Compound	Space group	System	Theory	Bulk modulus [GPa]	experimental value
AuCdAlTe$_{3}$	Cm	-	GAM	25	-
Ga$_{3}$MoO$_{6}$	P2$_{1}$/m	-	r2SCAN+U	174	-
HfTiGe$_{2}$C$_{4}$	P3m1	-	DFT-PBEsol	162	-
BaTaNO$_{2}$	P4/mmm	-	SevenNet-l3i5 (machine-learned potential)	178	-
ZrTaWMo	Pm	-	DFT-PBEsol	202	-
SbNS	P2$_{1}$/c	-	r2SCAN+rVV10	8	-
Rb$_{2}$PbZn$_{2}$S$_{4}$	C2/m	-	DFT-PBEsol	30	-
BiVS2	P-1	-	DFT-r2SCAN	64	-
thorium monoselenide	Fm$\bar{3}$m	-	DFT-r2SCAN	107	bulk modulus 125 GPa (high-pressure X-ray diffraction)
Cu$_{2}$InAlTe$_{4}$	I$\bar{4}$	-	r2SCAN+rVV10	55	-
Ba$_{2}$PdTiO$_{6}$	Fm$\bar{3}$m	-	DFT-r2SCAN	170	-
Y$_{8}$Sb$_{3}$PTe$_{4}$	R$\bar{3}$m	-	r2SCAN+rVV10	68	-
Ba$_{6}$Mg$_{12}$Bi$_{11}$Sb	P31m	-	DFT-r2SCAN	36	-
C$_{4}$H$_{20}$B$_{4}$I$_{2}$N$_{2}$O$_{6}$	P$\bar{1}$	at 3 GPa	r2SCAN+D3(BJ)	30	-
Ti$_{2}$Rh$_{3}$Cu	P$\bar{3}$m1	-	DFT-r2SCAN	214	-
LiAgPbSnS$_{2}$Se$_{2}$	P1	-	SevenNet-0 (machine-learned potential)	19	-
Pt$_{3}$Cu$_{3}$Ga$_{2}$	Pmmm	-	DFT-r2SCAN	195	-
NiGaSi	P4/nmm	-	DFT-r2SCAN	147	-
Hg$_{3}$NCl$_{3}$	Pm	-	DFT-PBEsol	31	-
Fe$_{5}$RhB$_{2}$O$_{12}$	P2$_{1}$/m	-	r2SCAN+U	200	-
Zr$_{3}$Ni$_{20}$B$_{6}$	Fm$\bar{3}$m	-	DFT-r2SCAN	237	-
NbFe$_{3}$Al$_{2}$	C2/m	-	DFT-r2SCAN	123	-
Pd$_{8}$GaGe$_{2}$	C2/m	-	DFT-r2SCAN	160	-
Cu$_{4}$Au$_{5}$Zn$_{4}$	I4/m	-	DFT-r2SCAN	135	-
CuMgGeO$_{4}$	Imma	-	DFT-r2SCAN	170	-
Zr$_{4}$CuAs	I422	-	DFT-r2SCAN	123	-
Cr3Ni2N	P4132	-	DFT-r2SCAN	155	-
aluminium nitride	R$\bar{3}$m	-	DFT-r2SCAN	159	AlN (4-coordinated, P63mc): bulk modulus 194 GPa
K$_{2}$SeI$_{6}$	I4/m	-	r2SCAN+rVV10	17	-
Ni$_{2}$HfGe	Cmcm	-	DFT-r2SCAN	180	-
La$_{2}$GaSi	Pmc2$_{1}$	-	MACE-MPA-0 (machine-learned potential)	51	-
CdHg3MgSe5	C2221	-	MACE-MPA-0 (machine-learned potential)	39	-